Simulation summary

We ran r²SCAN+rVV10 on PtBa (P63/mmc) and found that its shear modulus is 20 GPa and its Young's modulus is 53 GPa.

We ran hybrid DFT (HSE06) on magnesium carbodiimide (MgCN2) (R-3m) (-1% equibiaxial strain in (11-20)) and found that its lattice constant c is 13.96 Å, its density is 2.486 g/cm³, its mean distance to the nearest neighbour is 1.458 Å, its shortest distance from Mg to its first shell of neighbours is 2.173 Å, its longest distance from Mg to its first shell of neighbours is 2.193 Å and its strain normal to the (11-20) plane is 0.724 %. Measurements on unstrained MgCN2 (R-3m) find a = 3.273, c = 14.128 Å (powder X-ray diffraction).

We ran DFT (r2SCAN) on Ta3Ga (I-4) and found that its absorption of a small sphere in water (400 to 700 nm) is 13 μm²/μm³ and its absorption of a small sphere in water (700 to 1350 nm) is 4.3 μm²/μm³.

We ran r²SCAN+U on SnMnRb2O4 (I-4) and found that its energy above hull is 30 meV/atom, its density is 4.56 g/cm³ and its formation energy with spin-orbit coupling is -1.833 eV/atom.

When Bi4ScPaSr2 (P2/m) is calculated with r²SCAN+rVV10, the distance to the next valence band is 0.00 eV.

We ran DFT (r2SCAN) on AgCu3 (Pmmm) and found that its bulk modulus is 141 GPa.

We ran DFT (r2SCAN) on AlHfCu2 (P63/mmc) and found that its field gradient Vzz (Cu) is -0.10 ×10²¹ V/m², its field gradient's asymmetry (Cu) is 0.00, its quadrupole coupling size (Cu) is 0.508 MHz, its highest NQR line (Cu) is 0.254 MHz, its field gradient Vzz (Hf) is -8.28 ×10²¹ V/m² and its field gradient's asymmetry (Hf) is 0.00.

We ran DFT (r2SCAN) on Al4GaIn3Ba2 (P-4m2) and found that its permittivity at 633 nm (ε1) is 3.1 and its permittivity at 633 nm (ε2) is 29.